Compound, Symmetry, Case, experiment, Functional, Remark, Result
KPS, P2_1/m, -, -, HSE06, doubtful: it includes the strain energy of another functional's geometry, heat of formation -0.7 eV/atom
Al2AgTi, P4/mmm, -, -, r²SCAN, -, reflectance at 450 nm 43 %; reflectance at 550 nm 48 %; reflectance at 633 nm 45 %; reflectance at 650 nm 45 %
P6_3/mmc AlTi4N3 (0001)/R-3m MgAl2Se4 (0001), -, -, -, r²SCAN+rVV10, -, shortest interatomic distance across the interface 2.47 Å; interfacial dipole 1.30 eV
AuAgTe4, P2/c, -, "highest zone-centre phonon 158 cm⁻¹ (300 K, polarized Raman)", PBEsol, without LO-TO splitting, ω_max(Γ) 169 cm-1
Ga4In2Ca3, C2/m, -, -, r²SCAN, -, electronic density of states at the Fermi level N(E_F) 0.37 per eV per atom
HgCd3Se4, P-43m, -, -, r²SCAN, -, min. optical phonon freq. at Γ (imag. as negative) 26.40 cm-1
Ca2MnO4, I41/acd, at 300 K, -, r²SCAN+U, -, κ_L 3.7 W/(m·K); isotope-pure lattice thermal conductivity (LTC) 3.7 W/(m·K); κ_lat (grain size 100 nm) 3.2 W/(m·K); lattice thermal diffusivity (D_lat) 1.3 mm²/s; volumetric heat capacity at constant volume 2.81 MJ/(m³ K); heat-capacity-weighted anharmonic linewidth (% of frequency) 3.7
UOTe, P4/nmm, -, -, r²SCAN, -, reflectance at 450 nm 34 %; reflectance at 550 nm 36 %; reflectance at 633 nm 37 %; reflectance at 650 nm 37 %
MoZrSe4, C2/m, -, -, HSE06, doubtful: it includes the strain energy of another functional's geometry, heat of formation -0.9 eV/atom
Ba4BiSn3O12, Im-3m, -, -, r²SCAN, -, "ħω_p (intraband, unscreened) 1.92 eV; lowest plasmon energy ħω_pl 0.86 eV; onset of interband transitions 1.90 eV; transparency window width above the plasmon energy 1.04 eV; absorptance averaged over the solar spectrum in the opaque limit 83 %; T_lum (film thickness 10 nm) 86 %"
AlIn2Ag4Sr, R-3m, -, -, r²SCAN, -, silver 4d occupation number per atom 9.8; Ag 4d-band center vs. E_F (occupied states) -5.42 eV; indium 5s occupation number per atom 1.5; In 5s-band center vs. E_F (occupied states) -5.58 eV; indium 5p occupation number per atom 2.6; In 5p-band center vs. E_F (occupied states) -2.63 eV
Bi2Pt2LaBa, P-3m1, at the lattice parameters of BaLaNi2Bi2, -, PBEsol, -, computed band gap E_g 0.0 eV
GaCuPtPd, Pmmm, -, -, r²SCAN, -, mean net atomic charge of Pd from Bader analysis -0.32 e; mean net atomic charge of Pt from Bader analysis -0.74 e; mean net atomic charge of Cu from Bader analysis 0.29 e; mean net atomic charge of Ga from Bader analysis 0.77 e
Ac2LaNa3S6, C2/m, -, -, r²SCAN+rVV10, -, computed band gap E_g 3.0 eV
ZnRh2Nb, I4/mmm, -, -, LDA, -, density of electronic states g(E) within roughly 0.2 eV on either side of the Fermi level 0.378 states/eV per atom; mean Fermi speed 5.561 10⁵ m/s
Al3PdCa3Ge2, P-62m, -, -, PBEsol, -, mean atomic volume 20 Å^3/atom
ZnAu2F8, C2/m, -, ZnAu2F8 (P21/c): volume 14.07 Å³/atom (diffraction), r²SCAN+rVV10, -, mean atomic volume 13 Å^3/atom
Cu3AsSe4, I-42m, -, -, TM, -, density of electronic states g(E) within roughly 0.4 eV on either side of the Fermi level 0.367 states/eV per atom
MnMgCa2Se4, P2/m, -, -, r²SCAN, -, "Mn rms displacement from equilibrium along a, ⟨u_a²⟩^(1/2), at 298 K 0.117 Å; RMS atomic displacement (Mn, b axis, 298 K) 0.114 Å; r.m.s. amplitude of thermal vibration of Mn along the c-axis at T = 298 K 0.116 Å; Se rms displacement from equilibrium along a, ⟨u_a²⟩^(1/2), at 298 K 0.089 Å; RMS atomic displacement (Se, b axis, 298 K) 0.091 Å; r.m.s. amplitude of thermal vibration of Se along the c-axis at T = 298 K 0.091 Å"
Al7CuSr2, P-4m2, -, -, r²SCAN, -, K_0 61 GPa
RuNb4, R-3m, -, -, r²SCAN, -, K_0 208 GPa
CuS/4H-SiC (000-1) interface, -, -, -, r²SCAN, -, interface energy E_int 0.50 J/m²
K2SrV3F12, C2/m, -, -, r²SCAN+U, -, effective DOS N_v (T = 300 K) 1.5e+20 per cm³; valence-band separation E_v1 − E_v2 within the VBM spin channel 0.20 eV
WYN3, R3c, -, -, r²SCAN, -, largest linear electro-optic coefficient 16.7 pm/V; maximum electro-optic figure of merit n³r 547 pm/V; largest electro-optic n³r normalised to the permittivity along the field 15.2 pm/V